## K3Ag3Sb2 (No. 166)
HSE06 results
calculated band gap: 1.74 eV

## Be(HCO3)(OH) (Cc)
HSE06 results
volume: 9.5 Å³/atom

## β-CuI (No. 164)
r²SCAN+rVV10 results
density: 6.04 g/cm³
energy above competing phases: 14 meV/atom
cohesive energy: 2.97 eV/atom
observed: CuI (F-43m): cohesive energy 2.66 eV per atom (heats of formation); CuI (marshite, γ, sphalerite type, F-43m): density 5.68 g/cm³

## zinc-blende GaSb (F-43m), +0.75% uniaxial strain along [111]
PBE0 results
calculated band gap: 1.49 eV
observed: unstrained GaSb (zincblende, F-43m): band gap 0.67 eV (300 K)

## TlCoCl4 (No. 1)
r²SCAN+U results
density: 3.96 g/cm³
energy above competing phases: 150 meV/atom
states at Fermi level: 0.38 per eV per atom

## HfCrGe (No. 62)
PBE results
density: 10.31 g/cm³
energy above competing phases: 15 meV/atom
cohesive energy: 5.19 eV/atom
states at Fermi level: 0.65 per eV per atom

## Li2AgPb (F-43m)
r²SCAN results
formation energy: -0.30 eV/atom

## Ra2ZrSe4 (No. 139)
r²SCAN+rVV10 results
lowest optical vibration: 45 cm⁻¹
highest vibration at Γ, with the longitudinal shift: 294 cm⁻¹

## Co2AlSi2 (No. 164)
PBE results
formation energy: -0.53 eV/atom

## Ti3B2C2 (No. 166), compare: mixture
RPBE results
volume in RPBE: 9.68 Å³ per atom
formation energy in RPBE: -0.883 eV per atom

## CrB2 (P63/mmc)
PBE results
shear modulus: 223.1 GPa
Young's modulus: 523 GPa
observed: CrB2 (P6/mmm): shear modulus 175 GPa (single crystal, 300 K, rectangular parallelepiped resonance), Young's modulus 540 GPa

## Na2TiO3 (Fddd)
the Bethe-Salpeter equation (on r²SCAN's bands) results
total oscillator strength of the first bright exciton: 0.61 per nm³
height of the lowest singlet exciton above the lowest triplet: 79.4 meV
best-polarised oscillator strength of the first bright exciton: 1.8 per nm³
binding energy of the lowest singlet exciton by the Bethe-Salpeter equation: 1.214 eV
height of the first bright exciton above the lowest singlet: 167 meV
separation of the lowest singlet from the first that isn't dark: 150 meV